{"compound": "SrV2SbO8", "space_group": "C2/m, no. 12", "method": "r2SCAN+U", "modulus of rigidity [GPa]": 32.6, "elastic modulus [GPa]": 81.2, "transverse contraction ratio": 0.24, "density ρ [g/cm^3]": 4.06, "bulk modulus of elasticity [GPa]": 41.1, "A^U": 1.8}
{"compound": "Hf2Cu2Zn15", "space_group": "R-3m, no. 166", "method": "r2SCAN", "bare intraband plasma frequency ħω_p [eV]": 4.24, "minimum unscreened plasma energy over polarizations [eV]": 4.14, "lowest plasmon excitation energy [eV]": 13.44, "solar absorptance α_s (opaque) [%]": 40, "light transmittance τ_v of a 10 nm layer [%]": 21, "spectral width of the hyperbolic regime [eV]": 0.00}
{"compound": "KAuC2", "space_group": "P42/mmc", "system": "+2.4% biaxial strain in the (001) plane, other dimensions held", "method": "r2SCAN", "energy relative to the unstrained structure [meV per atom]": 18.91, "⟨σ_∥⟩ (tension positive) [GPa]": 4.778}
{"compound": "BiZn2SbO6", "space_group": "R3, no. 146", "method": "r2SCAN", "stiffness matrix element C11 [GPa]": 256, "stiffness matrix element C12 [GPa]": 122, "stiffness matrix element C13 [GPa]": 78.0, "stiffness matrix element C33 [GPa]": 105, "stiffness matrix element C44 [GPa]": 47.7, "stiffness matrix element C14 [GPa]": -3.9}
{"compound": "Ba10MnRu4O20", "space_group": "I4/mmm, no. 139", "method": "r2SCAN+U", "Ba 5d PDOS at E_F (states/eV/Ba atom)": 0.047, "Mn 3d PDOS at E_F (states/eV/Mn atom)": 0.16, "Ru 4d PDOS at E_F (states/eV/Ru atom)": 1.68, "O 2p PDOS at E_F (states/eV/O atom)": 0.17}
{"compound": "BaAl3Ge2", "space_group": "C2/m, no. 12", "method": "r2SCAN", "ρλ product along the least favorable axis [×10⁻¹⁶ Ω m²]": 126}
{"compound": "SrMgSn(PO4)2", "space_group": "P-1, no. 2", "method": "r2SCAN", "ion-clamped dielectric constant": 2.90, "ionic dielectric constant": 6.15, "index of refraction": 1.70, "optical birefringence": 0.047, "sub-bandgap reflectance": 0.067, "electronic polarisability [Å³ per formula unit]": 17.6}
{"compound": "In0.0625Al0.8125Ga0.125N/AlN on AlN(0001)", "method": "HSE06 + spin-orbit coupling", "remark": "this method failed a lab check: barrier for holes", "valence-band edge of In0.0625Al0.8125Ga0.125N above that of AlN [eV]": 0.238}
{"compound": "SrMnF4", "space_group": "Cmc21", "method": "r2SCAN+U", "first-neighbor distance r(Mn–F) [Å]": 2.06, "first-neighbor distance r(Sr–F) [Å]": 2.42}
{"compound": "TaWO5", "space_group": "C2/c, no. 15", "method": "r2SCAN+U", "Néel temperature [K]": 15, "magnetic transition temperature (MFA) [K]": 29, "paramagnetic Curie–Weiss temperature [K]": -26, "bandwidth of spin-wave excitations [meV]": 15, "largest spin-wave velocity [km s⁻¹]": 7.3, "slowest spin-wave velocity v_sw [km s⁻¹]": 1.9}
{"compound": "Sr2AlGeP", "space_group": "P21/m, no. 11", "method": "r2SCAN+rVV10 shifted to the HSE06 gap", "calculated onset energy in excess of the band gap E_g [eV]": 0.58, "lowest photon energy with direct absorption coefficient α_dir ≥ 10 μm⁻¹ [eV]": 1.39, "α_dir(589 nm) [per μm]": 27, "η_max of an ideal 0.5 μm thick solar cell (direct transitions only) [%]": 13.6}
{"compound": "Zn7Sn3", "space_group": "C2/m, no. 12", "method": "PET-OMat-S (machine-learned potential)", "remark": "without LO-TO splitting", "maximum zone-center phonon frequency (no LO-TO splitting) [1/cm]": 193}
{"compound": "AgGaSe2", "space_group": "P-4m2, no. 115", "method": "PET-OMat-S (machine-learned potential)", "volume per atom [Å³ per atom]": 25.8, "measured": "AgGaSe2 (I-42d): volume 24.26 Å³/atom (diffraction)"}
{"compound": "Pt3Bi4Te2", "space_group": "P31m, no. 157", "method": "r2SCAN+rVV10", "density of states at the Fermi level with spin-orbit coupling [per eV per atom]": 0.35}
{"compound": "glassy Ti-doped SiO2 (5 cation % Ti)", "method": "r2SCAN+rVV10", "remark": "a learned potential made the glass; the cells have voids", "harmonic c_V at 500 K [kJ/(kg K)]": 0.958, "harmonic c_V at 600 K [kJ/(kg K)]": 1.02}
{"compound": "CoAs2", "space_group": "Pnnm, no. 58", "system": "electron carriers", "method": "HSE06 + spin-orbit coupling", "absolute Seebeck coefficient S(T = 600 K) at doping level N = 1e+18 cm⁻³ [μV/K]": -3, "absolute Seebeck coefficient S(T = 600 K) at doping level N = 1e+19 cm⁻³ [μV/K]": -3, "absolute Seebeck coefficient S(T = 600 K) at doping level N = 1e+20 cm⁻³ [μV/K]": -3, "absolute Seebeck coefficient S(T = 600 K) at doping level N = 1e+21 cm⁻³ [μV/K]": -5}
{"compound": "La4Ag2GaAl", "space_group": "R-3m, no. 166", "method": "r2SCAN", "ε_1 at 633 nm": -1.2, "optical dielectric constant (imaginary part, 633 nm)": 19}
{"compound": "AgBiP2S6", "space_group": "P-1", "system": "O on S's site, site 2i at 0.18 0.82 0.08, in the growth that favours it most", "method": "r2SCAN+rVV10 with HSE06 band edges", "remark": "further charges may be stable", "defect formation energy E^f for a mid-gap Fermi level [eV]": 0.51}
{"compound": "ScZr2NiCu2In3", "space_group": "Amm2, no. 38", "method": "r2SCAN", "remark": "metallic, and in good metals electrons carry most of the heat", "ratio of bulk modulus to shear modulus": 2.02, "longitudinal sound velocity v_L [km s⁻¹]": 5.00, "transverse speed of sound [km s⁻¹]": 2.73, "Debye velocity [km s⁻¹]": 3.05, "Debye characteristic temperature [K]": 345, "minimum lattice thermal conductivity [W m⁻¹ K⁻¹]": 0.84}
{"compound": "ZrInGa2", "space_group": "P4/mmm", "method": "r2SCAN", "plasma energy [eV]": 6.65, "RMS Fermi velocity [×10⁵ m/s]": 8.95, "ρ_0λ product [×10⁻¹⁶ Ω m²]": 10.7, "minimum plasma energy ħω_p [eV]": 6.29, "highest plasma frequency ω_p in any direction [eV]": 6.82, "product of resistivity and electron mean free path along the most favourable axis [×10⁻¹⁶ Ω m²]": 10.1}
{"compound": "NaTaSb2O8", "space_group": "Cmmm, no. 65", "method": "r2SCAN shifted to the HSE06 gap", "refractive index n_a at 589 nm": 2.11, "RI at 589 nm (along b)": 1.93, "real part of the refractive index for E ∥ c at 589 nm": 2.07}
{"compound": "La2VIr3P4", "space_group": "P-4m2, no. 115", "method": "r2SCAN", "stiffness matrix element C11 [GPa]": 271, "stiffness matrix element C12 [GPa]": 104, "stiffness matrix element C13 [GPa]": 110, "stiffness matrix element C33 [GPa]": 236, "stiffness matrix element C44 [GPa]": 83.1, "stiffness matrix element C66 [GPa]": 70.1}
{"compound": "SmPd2Ge2", "space_group": "I4/mmm, no. 139", "method": "r2SCAN", "F_vib(50 K) [meV per atom]": 24, "F_vib(100 K) [meV per atom]": 18, "F_vib(200 K) [meV per atom]": -6, "F_vib(298 K) [meV per atom]": -42, "F_vib(600 K) [meV per atom]": -195, "F_vib(1000 K) [meV per atom]": -457}
{"compound": "ZrAgIn", "space_group": "F-43m, no. 216", "method": "derived from the RPA on a second structure type (on r2SCAN's orbitals)", "unsigned energy difference vs. the ZrBeSi-type structure (RPA) [meV per atom]": 137}
{"compound": "Zr2InN", "space_group": "P63/mmc", "system": "dilute Ti solute", "method": "r2SCAN", "remark": "it replaces Zr", "dissolution energy at saturation [eV]": 0.25, "solute relaxation volume [Å³ per solute atom]": -5.2}
{"compound": "InGeO3", "space_group": "C2/c", "method": "HSE06", "ion-clamped dielectric constant": 4.11, "index of refraction": 2.03, "optical birefringence": 0.052, "sub-bandgap reflectance": 0.115, "electronic polarisability [Å³ per formula unit]": 8.38}
{"compound": "MgZr5N6", "space_group": "C2/m, no. 12", "system": "single phosphorus impurity atom", "method": "r2SCAN", "remark": "it replaces N; with a chemical potential of -2.79 eV for the replaced atom", "solution energy relative to the elemental solute [eV]": 0.53}
{"compound": "FrCeSe2", "space_group": "R-3m, no. 166", "method": "r2SCAN+rVV10", "maximum spin moment within an atomic sphere [μB]": 1.02}
{"compound": "Y3ScSb2", "space_group": "Immm", "system": "121Sb Mössbauer spectrum", "method": "r2SCAN+rVV10", "chemical isomer shift of antimony with respect to InSb [mm/s]": 1.99, "Sb Mössbauer quadrupole coupling constant e²qQ [mm/s]": 0.79, "EFG V_zz (Sb) [×10²¹ V/m²]": -1.81, "quadrupole asymmetry parameter for antimony": 0.31}
{"compound": "Ge8Te7Se", "space_group": "R3m, no. 160", "system": "electron carriers", "method": "PBEsol on HSE06 bands + spin-orbit coupling", "remark": "Along at least one direction, the mobility isn't converged", "a-axis conductivity mass at 300 K [mₑ]": 0.46, "c-axis conductivity mass at 300 K [mₑ]": 0.11}
{"compound": "Co2N", "space_group": "Pnnm", "system": "+1.6% biaxial strain in the (001) plane", "method": "HSE06", "average DOS within approximately ±0.2 eV of the Fermi level [states/eV per atom]": 0.428, "energy relative to the unstrained structure [meV per atom]": 6.056, "⟨σ_∥⟩ (tension positive) [GPa]": 6.589}
{"compound": "ZrOsSi", "space_group": "Pnma, no. 62", "method": "r2SCAN", "mean Bader charge on zirconium atoms [e]": 1.69, "mean Bader charge on osmium atoms [e]": -1.70, "mean Bader charge on silicon atoms [e]": 0.01}